Simulation summary

Task: estimate the DD-RSH-CAM result for O vacancy in CH10AlFN2O6P2 in Cmcm (site 16h at 0.08 0.16 0.57) (remark: further charges may be stable).
Answer: (+2/+1) defect level above the top of the valence band 3.49 eV, (+2/+1) defect level below the bottom of the conduction band 6.62 eV, (+1/0) defect level above the top of the valence band 4.83 eV and (+1/0) defect level below the bottom of the conduction band 5.28 eV

Task: estimate the HSE06 result for amorphous Si-Ta-Ti-O-N (cation ratio Si:Ta:Ti = 50:44:6, N/(N+O) = 0.1) (remark: a learned potential made the glass).
Answer: computed bandgap with tail states 4.384 eV

Q: What does HSE06 give for Dy3NS3 in Pnma (remark: 4f levels left out)?
A: The computed smallest valence-to-conduction band separation at the same k-point is 2.27 eV.

Q: What does HSE06 give for scheelite-type CaSeO4?
A: The atomic volume is 12 Å^3/atom.

Q: What does r2SCAN give for Er2RhSi3 (erbium rhodium silicide) in P63/mmc?
A: The bulk modulus B0 is 118 GPa.

Task: estimate the r2SCAN result for HfTiCSb in P-6m2.
Answer: atomic volume 16 Å^3/atom

Task: estimate the r2SCAN result for MnPd5Cu4 intermetallic in P4/mmm.
Answer: log-log slope of magnetic moment versus volume 0.34 and bulk modulus B 165 GPa

Q: What does r2SCAN give for Ag2S (silver sulfide) in Cmcm?
A: The atomic volume is 20 Å^3/atom.
Experiment gives Ag2S (P21/c) a volume of 18.93 Å³/atom (diffraction).